DFT results

compound & space group & system & method & remark & result & experiment \\
\hline
HfTiS6 & Pm & - & r2SCAN + spin-orbit coupling & The undoped crystal's own electrons and holes change the coefficient by 10 μV/K or more up to 10¹⁹ per cm³ at 900 K, and the second set's often at heavier doping and lower temperature too. Those values hang on the gap, and on giving electrons and holes the same relaxation time. r2SCAN usually makes a gap too narrow. HSE06 gives these bands a gap of 1.46 eV & Seebeck coefficient S (undoped, DOS scattering, 600 K) -56 μV/K; Seebeck coefficient S (undoped, DOS scattering, 900 K) -77 μV/K & - \\
Sr3Fe2RhO9 & P4/mmm & - & r2SCAN+U & - & d(log moment)/d(log volume) 0.47; incompressibility K 161 GPa & - \\
MgCd3Hg2S6 & P3m1 & [11-20] axis strained uniaxially by -0.8% & GLLB-SC & - & calculated Eg 1.28 eV & - \\
ZnMnIn2O6 & R3 & - & r2SCAN+U & - & electron effective mass m* 1.60 mₑ & - \\
Ba4Nb3F23 & Cc & (010) face & r²SCAN & - & surface ionization potential 8.61 eV & - \\
CsAlTiO4 & Pna21 & interstitial H & the study of a defect in HSE06 (with r2SCAN's lattice and size correction) & - & EC − ED (HSE06) 1.80 eV; HSE06 defect acceptor level above the VBM 4.50 eV; depth of the deepest CTL from the closest band edge (HSE06 hybrid functional) 1.80 eV; formation energy of interstitial H⁺ at the valence band maximum (HSE06, relative to H2 gas) -2.42 eV & - \\
CaIrO3 (calcium iridate) & P6_322 & - & r²SCAN & - & incompressibility 115 GPa & CaIrO3 (Cmcm): bulk modulus = 181 GPa (single crystal, single-crystal compression to 8 GPa) \\
stannite Cu2HgSnSe4 & - & conduction-band electrons & r2SCAN + spin-orbit coupling & The undoped crystal's own electrons and holes change the coefficient by 10 μV/K or more up to 10¹⁸ per cm³ at 300 K, up to 10¹⁹ at 600 K and up to 10²⁰ at 900 K, and the second set's often at heavier doping and lower temperature too. Those values hang on the gap, and on giving electrons and holes the same relaxation time. r2SCAN can close a real gap & Seebeck coefficient S at room temperature and doping concentration 1e+18 cm⁻³ -71 μV/K; Seebeck coefficient S at room temperature and doping concentration 1e+19 cm⁻³ -93 μV/K; Seebeck coefficient S at room temperature and doping concentration 1e+20 cm⁻³ -56 μV/K & - \\